Q: What does PET-MAD-S 1.6 (machine-learned potential) give for ordered InTe0.25S0.75 in C2/m (ordering with Cm symmetry, 50% of pairs unlike)?
A: The mean atomic volume is 27.0 Å^3/atom.

Q: What does PET-OMat-S (machine-learned potential) give for ordered In0.4Al0.6P0.4Sb0.6 in R3m (1 GPa)?
A: The mean atomic volume is 28.0 Å^3/atom.

Q: What does r2SCAN give for Li4MgGa in P6/mmm?
A: The mean atomic volume is 17.1 Å^3/atom.

Q: What does LDA give for strontium molybdate in Cmcm?
A: The mean atomic volume is 15.4 Å^3/atom.
Experimentally, SrMoO4 (I41/a) has a volume of 14.59 Å³/atom (diffraction).

Task: estimate the BEEF-vdW result for scandium dodecaboride in Fm-3m.
Answer: mean atomic volume 7.8 Å^3/atom
Experiment gives it a volume of 7.80 Å³/atom (diffraction).

Task: estimate the r2SCAN result for YRh3Si7 in R-3c.
Answer: mean atomic volume 15.0 Å^3/atom

Q: What does r2SCAN give for a random alloy of Ti1.5V0.5AlC in P63/mmc?
A: The mean atomic volume is 13.3 Å^3/atom.

Q: What does PBEsol give for ordered AlP0.4As0.6 in Imm2?
A: The mean atomic volume is 21.8 Å^3/atom.

Q: What does r2SCAN give for FeNi14Zn in Amm2?
A: The mean atomic volume is 10.7 Å^3/atom.

Task: estimate the r²SCAN+rVV10 result for Cu2MnSiTe4 in I-42m.
Answer: mean atomic volume 26.8 Å^3/atom

Task: estimate the r2SCAN result for TiNb3 in P4/mmm.
Answer: mean atomic volume 17.8 Å^3/atom

Q: What does HSE06+D3(BJ) give for C6H5FN2 in P-1?
A: The mean atomic volume is 10.6 Å^3/atom.

Task: estimate the r2SCAN result for Ca4ZnAg in I422.
Answer: mean atomic volume 31.1 Å^3/atom

Q: What does r2SCAN give for V4SnC2As in P-6m2?
A: The mean atomic volume is 12.6 Å^3/atom.

Q: What does r2SCAN give for a disordered solid solution of Co1−xAlx (x = 0.746) in Fm-3m (remark: The cell didn't keep the structure that is given, since its atoms moved up to 2.0 Å from their sites and it was strained by 9%, so its values are those of a distorted form)?
A: The mean atomic volume is 14.4 Å^3/atom.

Task: estimate the r2SCAN result for BaRuO4 in P2_1/c.
Answer: mean atomic volume 17.2 Å^3/atom

Q: What does r²SCAN+rVV10 give for Na2AgHgCl5 in Cmc2_1?
A: The mean atomic volume is 24.1 Å^3/atom.

Q: What does r2SCAN give for NaBaIrH6 in F-43m?
A: The mean atomic volume is 13.1 Å^3/atom.

Task: estimate the r2SCAN result for Cu2CdSnTe4 in I-4.
Answer: mean atomic volume 30.2 Å^3/atom

Task: estimate the HSE06 result for TiGe3N4O2 in P1.
Answer: mean atomic volume 14.6 Å^3/atom

Q: What does r2SCAN give for Y2Ru4Ge3P in P4mm?
A: The mean atomic volume is 17.1 Å^3/atom.

Task: estimate the r2SCAN result for BaSr2 in I4/mmm.
Answer: mean atomic volume 60.1 Å^3/atom

Q: What does PET-OMat-S (machine-learned potential) give for zinc selenide in R3m (under biaxial strain of +1.5% in the (0001) plane)?
A: The mean atomic volume is 24.2 Å^3/atom.
Experimentally, unstrained ZnSe (F-43m) has a volume of 22.55 Å³/atom (diffraction).

Q: What does rigid-ion Morse (force field) give for thortveitite-type scandium pyrogermanate in C2/m (under biaxial strain of -3% in the (100) plane)?
A: The mean atomic volume is 12.2 Å^3/atom.